First-principles data

formula	symmetry	system	method	remark	result	experimental value
NaAgCd2Cl6	C2/c, #15	-	r2SCAN+rVV10	-	E_form -1.35 eV/atom	-
LaPtGa2	Cmcm, #63	(010) surface	r²SCAN	-	surface energy 0.97 J/m²	-
galaxite (MnAl2O4)	-	-	RPBE	-	elastic stiffness constant C33 237 GPa; elastic stiffness constant C44 93.7 GPa; elastic stiffness constant C66 93.7 GPa	C44 = 124.9 GPa (single crystal, Brillouin scattering)
Zn3PtO5	Pmma	-	r²SCAN	-	D_calc 7.68 g/cm3; signed distance to the hull of all other phases (positive above) 11 meV/atom; cohesive energy per atom 4.01 eV/atom	-
ZrNb4Mo	C2/m	-	r²SCAN	metallic, and in good metals electrons carry most of the heat	bulk modulus divided by modulus of rigidity 5.22; speed of longitudinal sound waves 4.94 km/s; shear sound velocity 1.93 km/s; average sound speed v_avg 2.19 km/s; Debye temp. 247 K; minimum phonon thermal conductivity 0.71 W/m·K	-
TiFeCo2Ir2Ga2	P-4m2, #115	-	r²SCAN	-	PDOS(EF) of titanium 3d orbitals per eV per atom of Ti 0.27; PDOS(EF) of iron 3d orbitals per eV per atom of Fe 0.054; PDOS(EF) of cobalt 3d orbitals per eV per atom of Co 0.12; PDOS(EF) of iridium 5d orbitals per eV per atom of Ir 0.18; PDOS(EF) of gallium 4s orbitals per eV per atom of Ga 0.018; PDOS(EF) of gallium 4p orbitals per eV per atom of Ga 0.17	-
In2S3	R-3m, #166	-	revM11	-	computed electronic band gap 6.49 eV	In2S3 (β, I41/amd): band gap = 2.0 eV (direct)
C18H20	P21/c, #14	-	r2SCAN+rVV10 shifted to the HSE06 gap	-	static index of refraction (electronic only) 1.76; optical dielectric constant 3.10; refractive index at a wavelength of 589 nm 1.80; double refraction at long wavelengths 0.125; birefringence Δn at 589 nm 0.138; constringence 28	-
half-Heusler TiCoAs	-	at T = 600 K	r²SCAN	-	lattice thermal conductivity 16 W/m·K; phonon thermal conductivity of the isotopically pure crystal 17 W/m·K; lattice thermal conductivity of a polycrystal with 100 nm grains 12 W/m·K; lattice thermal diffusivity 5.9 mm²/s; CV 2.80 MJ/(m³ K); anharmonic phonon linewidth as a percentage of phonon frequency (weighted by heat capacity) 0.58	-
NaNpO(PO4)	C2/c, #15	-	r2SCAN+U	-	magnetization 0.30 T	-
La2MgTiO6	P21/c	Zr on La's site	HSE06	further charges may be stable	E(+/0) - E_VBM 3.96 eV; E_CBM - E(+/0) 0.98 eV	-
SrRhPdGa2	P4/nmm, #129	-	r²SCAN	-	real part of the relative permittivity at 633 nm -8.7; imaginary part of the relative permittivity at 633 nm 13	-